Simulation summary

According to r2SCAN+rVV10, non-crystalline 36.1La2O3–63.9TeO2 (mol%) (remark: a learned potential made the glass) has a harmonic heat capacity (500 K) of 0.389 J/(g K) and a harmonic heat capacity (600 K) of 0.398 J/(g K).
According to r2SCAN+U, AlWO4 (space group #12) has an electron Frohlich coupling of 3.82, an electron polaron binding of 331 meV, an electron polaron mass of 11 m_e and a mean longitudinal polar phonon of 83 meV.
At the r2SCAN+rVV10 level, C15H21NO3 (space group #4) shows a volume of 8.0 Å³/atom.
According to r2SCAN+rVV10 and r2SCAN, CsCl-type TlI (space group #221) has a strongest infrared line of 35 cm-1, a strongest infrared line's intensity of 184 km/mol, a total infrared intensity of 184 km/mol and a highest polar longitudinal frequency of 88 cm-1.
At the HSE level, BaCu2P4 (space group Fddd) shows a calculated band gap of 0.00 eV.
At the r²SCAN level, Ni3Cu2Zn2 (space group #12) shows a quadrupole coupling size (Zn) of 4.48 MHz and a highest NQR line (Zn) of 1.34 MHz.
According to the Bethe-Salpeter equation (on r2SCAN's bands, from G0W0's gap), MoO3 (space group #12) (gap: G0W0) has a calculated photon energy of the first bright exciton (counted from G0W0's gap) of 4.35 eV.
According to r2SCAN+SOC, hole carriers in BiInSeS2 (space group #11) (remark: The undoped crystal's own electrons and holes change the coefficient by 10 μV/K or more up to 10¹⁸ per cm³ at 900 K, and the second set's often at heavier doping and lower temperature too. Those values hang on the gap, and on giving electrons and holes the same relaxation time. r2SCAN usually makes a gap too narrow. HSE06 gives these bands a gap of 1.35 eV) has a Seebeck coefficient at 900 K (doping 1e+18 per cm³) of 516 μV/K, a Seebeck coefficient at 900 K (doping 1e+19 per cm³) of 585 μV/K, a Seebeck coefficient at 900 K (doping 1e+20 per cm³) of 390 μV/K and a Seebeck coefficient at 900 K (doping 1e+21 per cm³) of 193 μV/K.
According to r2SCAN+rVV10, CsGaS2-mC16 has a volume of 30.2 Å³/atom. Experimentally, it has a volume of 30.83 Å³/atom (diffraction).
According to HSE, Ba2Mg2As3 (space group #12) has a calculated least direct gap of 0.95 eV and a calculated band gap with spin-orbit coupling of 0.89 eV.
According to r²SCAN, CoRh6Ir5 (space group Immm) has a field gradient Vzz (Co) of -1.93 ×10²¹ V/m², a quadrupole coupling size (Co) of 19.6 MHz and a highest NQR line (Co) of 4.18 MHz.
According to r2SCAN+U and HSE06, Co2VO3(PO4) (space group #8) has a static dielectric constant of 12.0.